With r2SCAN, we obtain for CdTl4P4S [R3m] a frequency of the lowest Γ-point optical mode (negative values denote imaginary frequencies) of 25.28 cm^-1.
Calculations on Hg4ZnSe2Te3 [R3m] with SG4 yield a mean atomic volume of 30.9 Å³/atom.
With r2SCAN with spin–orbit coupling, we obtain for electrons in MgCd4S5 [R3m] a Seebeck coefficient S at room temperature and doping concentration 1e+18 cm⁻³ of -281 uV/K, a Seebeck coefficient S at room temperature and doping concentration 1e+19 cm⁻³ of -112 uV/K and a Seebeck coefficient S at room temperature and doping concentration 1e+20 cm⁻³ of -28 uV/K.
With PBEsol, we obtain for Ba2EuCaMg2 [I4/mmm] (remark: not the ground state) a B0 of 16 GPa.
With r2SCAN, we obtain for Cu5Si (pentacopper silicide) [Amm2] an EFG Vzz (Si) of 1.82 ×10²¹ V/m² and a Si quadrupolar asymmetry parameter ηQ of 0.37.
With r2SCAN+rVV10, we obtain for C3H2AgN3O2 [P21/c] a ΔHf of -0.11 eV per atom.
Calculations on K2Co(HPO3)2·2H2O [C2/m] with r2SCAN+U yield an elastic constant C44 of 2.9 GPa, an elastic constant C55 of 12.8 GPa, an elastic constant C66 of 2.7 GPa, an elastic constant C15 of -1.2 GPa, an elastic constant C25 of 2.1 GPa and an elastic constant C35 of -9.3 GPa.
With r2SCAN, we obtain for AgNpO2(SeO3) [P-1] a rigidity modulus of 26.0 GPa, a Young's modulus E of 68.2 GPa, a Poisson's ratio of 0.31, a density of 7.04 g/cm3, a bulk modulus B of 58.6 GPa and a universal anisotropy index A^U of 1.8.
With HSE06+D3, we obtain for C5N4 [R3c] (at 1 gigapascals) a unit-cell edge length a of 8.681 angstrom, a c-axis length of 11.32 angstrom, a density of 1.566 g/cm3, an average nearest-neighbor distance of 1.184 angstrom, a shortest N–X distance (X in the first shell) of 1.146 angstrom and a longest N bond length in the first coordination shell of 1.147 angstrom. Experimentally, C5N4 (R3c) at ambient pressure has a = 9.062, c = 11.625 Å.
Calculations on La5Pt3 [P63/mcm] with r2SCAN yield a worst-axis ρ0λ of 27.8 ×10⁻¹⁶ Ω m².
With PBEsol, we obtain for ordered MgS0.2Se0.8 [I4/mmm] (-0.75% (001) biaxial strain) a frequency of the lowest Γ-point optical mode (negative values denote imaginary frequencies) of 64.18 cm^-1, a ⟨ε∞⟩ of 6.389, a long-wavelength refractive index n∞ averaged over polarisation directions of 2.528 and an extraordinary minus ordinary refractive index of 0.000.
With r2SCAN, we obtain for In4GaSn [P4/mmm] an electronic density of states at the Fermi level N(EF) of 0.44 per eV per atom.
With r2SCAN, we obtain for PbAs2O6 [C2/c] a theoretical E_gap of 3.32 eV.
Calculations on MgSnN2O8 [C2/m] with HSE06+BSE yield a binding energy Eb of the lowest-energy direct exciton of 0.742 eV and a n(589 nm) with excitonic effects of 1.918.
With HSE06, we obtain for FeMoF6 [P2/c] a largest local moment of 4.10 μ_B, a μ0M of 0.15 T and a FM stabilisation energy against the most favourable competing order of -76 meV per magnetic atom.
Calculations on SmZnPO [R-3m] (T = 600 K) with r2SCAN yield a third-order force as a percentage of the second-order force for classical thermal displacements of 26, a four-phonon share of heat-carrying phonon scattering in per cent of 12 and a percentage contribution of tunneling to thermal conductivity of 5.
With r2SCAN, we obtain for Zn2GeSiN4 [P21] (T = 300 K) a 50% thermal conductivity accumulation frequency at 100 nm grain size of 105 cm^-1 and a 90% thermal conductivity accumulation frequency at 100 nm grain size of 189 cm^-1.
With r2SCAN with HSE06 band edges, we obtain for As_Se in AgAl3As2Se2 [P-4m2] (in the growth limit that most favours this defect) (remark: further charges may be stable) a formation energy in the 0 charge state with the Fermi level at the valence band maximum of 0.58 eV and a formation energy in the -1 charge state with the Fermi level at the valence band maximum of 1.72 eV.
With r2SCAN+U, we obtain for BeMn2F6 [Ccce] a total magnetic moment per atom of 0.00 μB per atom.
Calculations on Ti on Ga's site in wurtzite GaN [P63mc] with DD-RSH-CAM (remark: further charges may be stable) yield a (+1/0) donor level above the valence band of 3.09 eV.
With r2SCAN+rVV10, we obtain for Tl2Mg(CO3)2 [R-3] a rigidity modulus of 20 GPa and a Young's modulus E of 49 GPa.
With r2SCAN+rVV10, we obtain for K3UPu2S6 [C2/m] a μ0M of 0.47 T.
Calculations on BaAg2ZnSn [Imm2] with r2SCAN yield a mean atomic volume of 24.9 Å³/atom.
With vdW-DF2, we obtain for GeC (germanium carbide) [P63/mmc] (-1.2% [0001] uniaxial strain) a mean atomic volume of 18.3 Å³/atom.
With r2SCAN, we obtain for AlNbO4 [Pnc2] a m*_DOS (electrons) of 21 mₑ, an electron effective density of states (Nc) at room temperature of 2.4e+21 cm⁻³, a CB1–CB2 separation of 0.00 eV, a mh of 2.2 mₑ, a hole density-of-states effective mass of 3.5 mₑ and a Nv at room temperature of 1.7e+20 cm⁻³.
Calculations on Y6Mg5Ga [Cmmm] with r2SCAN yield a dNN(Y–Ga) of 3.15 angstrom and a dNN(Y–Mg) of 3.21 angstrom.
Calculations on the Si_Ge–Bi_Ge complex in Ge (germanium) with HSE06 yield a binding energy (positive means attraction) for p-type limit, EF = Ev of -0.03 eV, a binding energy (positive means attraction) for EF = Ev + Eg/2 of -0.03 eV, a binding energy (positive means attraction) for n-type limit, EF = Ec of -0.03 eV and a binding energy (positive means attraction) for neutral defects of -0.03 eV.
Calculations on C16H14O2S [P-1] with r2SCAN with spin–orbit coupling yield an Eg (r2SCAN+SOC) of 1.77 eV.
Calculations on TaNb5S6 [P-31m] (+3% (0001) biaxial strain) with PBEsol yield a frequency of the lowest Γ-point optical mode (negative values denote imaginary frequencies) of 89.66 cm^-1.
With r2SCAN, we obtain for WRh3 [Pmmn] an unscreened Drude plasma energy of 4.11 eV, a lowest bare plasma energy over all polarisations of 3.96 eV, a lowest plasmon energy of 10.30 eV, an opaque-surface solar absorptance α_sol of 35 %, a VLT (10 nm film) of 8 % and a hyperbolic window width of 0.00 eV.
Calculations on Sc3Mg3Ag2 [Pmmm] with r2SCAN yield an interband contribution to ε2 at 3 eV of 7.9 and an interband contribution to ε2 at 5 eV of 8.1.
Calculations on VTiSi [I4/mmm] with HSE06 yield a frequency of the lowest Γ-point optical mode (negative values denote imaginary frequencies) of 126.8 cm^-1.